Bi1 Sc2 Se1 (space group R-3m) by r2SCAN (remark: metallic, and in good metals electrons carry most of the heat) → carrier thermal conductivity at room temperature according to the Wiedemann–Franz law 16 W/(m K), bulk-to-shear modulus ratio 1.65, longitudinal speed of sound 4.46 km s⁻¹, shear wave velocity 2.58 km s⁻¹, mean sound velocity v_m 2.87 km s⁻¹, θ_D 298 K, minimum lattice thermal conductivity 0.65 W/(m K)
Pd(001)/In2O3(110) (bixbyite type) interface by r2SCAN+rVV10 (remark: this method failed a lab check: a work of adhesion's change between two substrates) → separation work 1.73 J m⁻², work of adhesion (lesser of the work of separation and twice the metal surface energy) 1.73 J m⁻², contact angle 100 degrees
cubic cobalt diselenide (space group Pa-3) by HSE06+D3 (remark: D3 may have made this false) → formation energy per atom -0.50 eV per atom [measured: formation enthalpy -105.5 kJ/mol (298.15 K, selected mean of calorimetric and electrochemical cell values)]
C38H30Cl2O2P2Ru (space group P-1) by r2SCAN+rVV10 → V_zz at the O nucleus -2.19 ×10²¹ V/m², EFG asymmetry parameter η at the O site 0.42, magnitude of the O quadrupole coupling constant 1.35 MHz, maximum oxygen nuclear quadrupole resonance (NQR) frequency 0.393 MHz, V_zz at the Cl nucleus 21.5 ×10²¹ V/m², EFG asymmetry parameter η at the Cl site 0.12
Ga2 La1 Pd4 Y2 (space group C2/m) by r2SCAN → average net Bader charge per La atom 1.55 e, average net Bader charge per Y atom 1.66 e, average net Bader charge per Pd atom -1.14 e, average net Bader charge per Ga atom -0.16 e
Cs2Tl3Bi (space group C2/c) by r2SCAN → d_NN(Tl–Bi) 3.16 Å, Tl–Tl nearest-neighbor distance 3.25 Å, d_NN(Cs–Tl) 3.92 Å
Cu1 Ga2 In1 O4 (space group P-6m2) by LDA → formation energy per atom -1.61 eV per atom
Fe2VAl (space group Fm-3m) by r2SCAN → non-SOC r2SCAN band gap 0.17 eV
Ho1 Si1 Ti1 (space group P4/nmm) by r2SCAN (remark: metallic, and in good metals electrons carry most of the heat) → bulk-to-shear modulus ratio 1.59, longitudinal speed of sound 5.20 km s⁻¹, shear wave velocity 3.04 km s⁻¹, mean sound velocity v_m 3.37 km s⁻¹, θ_D 368 K, minimum lattice thermal conductivity 0.84 W/(m K)
Ba(OH)2·H2O (space group Pmc21) by r2SCAN+rVV10 → elastic tensor component C44 15.6 GPa, elastic tensor component C55 21.2 GPa, elastic tensor component C66 25.8 GPa
Rb6HgSe4 (space group P63mc) by r2SCAN+rVV10 → ρ 4.23 g cm⁻³, energy relative to competing phases -34 meV atom⁻¹, cohesive energy 2.68 eV per atom [measured: density 4.19 g/cm³ (hexagonal, directly measured density)]
h-lithium manganese borate, absolute temperature 600 K by r2SCAN+U → grain-interior phonon thermal conductivity parallel to a at 100 nm grain size 2.5 W/(m K), intragranular κ_lat along the b axis (grain size 100 nm) 2.5 W/(m K), grain-interior phonon thermal conductivity parallel to c at 100 nm grain size 6.1 W/(m K)
C4 Mo1 Ti2 V1 (space group C2/m) by PBEsol → bulk modulus 307 GPa
Sr4CoFeN4 (space group Cm) by r2SCAN → calculated direct gap E_g^dir 0.90 eV
CaMg2PAs (space group P3m1) by PET-MAD-S 1.6 (machine-learned potential) → elastic stiffness constant C44 45.37 GPa, isotropic Poisson ratio (VRH) 0.183, longitudinal wave speed c_L in a polycrystal 6.197 km s⁻¹, transverse elastic wave velocity in the polycrystal 3.858 km s⁻¹, Debye temperature from elastic constants 449.0 K
Mn1 O6 Ta1 Zn2 (space group P1) by HSE06 → calculated band gap 2.74 eV
β-gallium sesquioxide, O monovacancy by r2SCAN → E(2+/0) - E_VBM 1.80 eV
C1 In1 Ta1 Ti1 (space group P63mc) by r2SCAN → average volume per atom 15.2 Å^3/atom
Ag3PO4 (space group P-43n) by r2SCAN → average volume per atom 13.6 Å^3/atom [measured: volume 13.68 Å³/atom (diffraction)]
CoFeP metallic glass (atomic ratio Co:Fe:P = 48:30:22) by r2SCAN (remark: a learned potential made the glass; this method failed its lab check) → lattice thermal conductivity κ_L at room temperature 0.85 W/(m K)
WGe2 (space group I4/mmm), +2% biaxial strain in the (001) plane, other dimensions held by SevenNet-l3i5 (machine-learned potential) → lowest optical-branch frequency at the BZ center (negative for an imaginary mode) 95.36 cm-1
ordered Hf0.5Ti0.5Ni2 (space group F-43m) by r2SCAN → modulus of elasticity in shear 82.3 GPa, Young modulus 217 GPa, Poisson ratio (ν) 0.32, ρ 9.93 g cm⁻³, bulk modulus 197 GPa
La2GdO3 (space group Immm) by r2SCAN → magnetic moment 0.00 μ_B/atom
La2Pt3AgSn4 (space group P-4m2) by r2SCAN → real part of the relative permittivity at 633 nm 1.4, imaginary permittivity ε″ at 633 nm 16
O4 Pt1 V1 (space group I41md), absolute temperature 300 K by r2SCAN → wavenumber below which modes carry 50% of the heat in a polycrystal with 100 nm grains 111 cm-1, wavenumber below which modes carry 90% of the heat in a polycrystal with 100 nm grains 228 cm-1
Ag2 Nb3 S6 Te1 (space group Amm2) by r2SCAN → R at λ = 450 nm 43 %, R at λ = 550 nm 37 %, R at λ = 633 nm 38 %, R at λ = 650 nm 38 %
Ba1 Ge1 Pt2 (space group Pnma) by r2SCAN → Ge 4p orbital occupancy per atom 2.9, occupied Ge 4p band center relative to the Fermi level -4.03 eV
Hf3 Ru1 (space group Pm-3n) by r2SCAN → formation energy per atom -0.15 eV per atom
V(111) grown on MgI2(0001) by r2SCAN+rVV10 → shortest nearest-neighbor distance across the interface 2.84 Å, interfacial dipole energy 0.761 eV
Y2GeRuO8 (space group C2) by r2SCAN → energy above the convex hull 18 meV atom⁻¹, cohesive energy 5.87 eV per atom, ρ 5.62 g cm⁻³
ordered CoIr2Ga0.5Al0.5 (space group P4/mmm) by MACE-MPA-0 (machine-learned potential) → formation energy per atom -0.23 eV per atom
Ag10 Ca1 Y1 (space group Pmmm) by r2SCAN → width of the hyperbolic region 0.00 eV, mean imaginary part of the interband dielectric function from 800 to 2500 nm 31